Simulation summary

Mn2OBr2 in I-4m2
functional: r²SCAN+U
max. atomic moment: 4.03 μB
μ_0M_s: 0.00 T
energy of the lowest non-ferromagnetic order relative to the ferromagnetic state: -125 meV per magnetic atom

triclinic NbCoBr₆ in P1
functional: r²SCAN+U+rVV10
max. atomic moment: 2.57 μB
μ_0M_s: 0.10 T
energy of the lowest non-ferromagnetic order relative to the ferromagnetic state: -34 meV per magnetic atom

cubic BeV₃ in Pm3̄n
functional: r²SCAN
max. atomic moment: 1.00 μB
μ_0M_s: 0.00 T
spin polarization ratio at the Fermi energy (absolute value): 0.0 %
energy of the lowest non-ferromagnetic order relative to the ferromagnetic state: -29 meV per magnetic atom

alpha-FeNaO₂ in R3̄m
functional: r²SCAN+U
max. atomic moment: 4.03 μB
μ_0M_s: 0.00 T
energy of the lowest non-ferromagnetic order relative to the ferromagnetic state: -1.2 meV per magnetic atom
lab value: saturation moment per atom 1.25 μB (in a saturating field, pulsed-field magnetization to 25 T); FeNaO2 (β, Pna21): ordered moment 4.2 μB (for Fe, 290 K)

tetragonal VCaHO₂ in P4/mmm
functional: r²SCAN
max. atomic moment: 1.17 μB
μ_0M_s: 0.00 T
energy of the lowest non-ferromagnetic order relative to the ferromagnetic state: -167 meV per magnetic atom

rhombohedral CrSbO₃ in R3̄
functional: r²SCAN
max. atomic moment: 2.36 μB
μ_0M_s: 0.00 T
energy of the lowest non-ferromagnetic order relative to the ferromagnetic state: -63 meV per magnetic atom

orthorhombic Al₈Ba₃ in Immm
functional: r²SCAN
remark: the magnetic order is undecided
max. atomic moment: 0.05 μB
μ_0M_s: 0.01 T
spin polarization ratio at the Fermi energy (absolute value): 20 %

Na3Cr2H9 in R3m
functional: r²SCAN
max. atomic moment: 1.98 μB
μ_0M_s: 0.00 T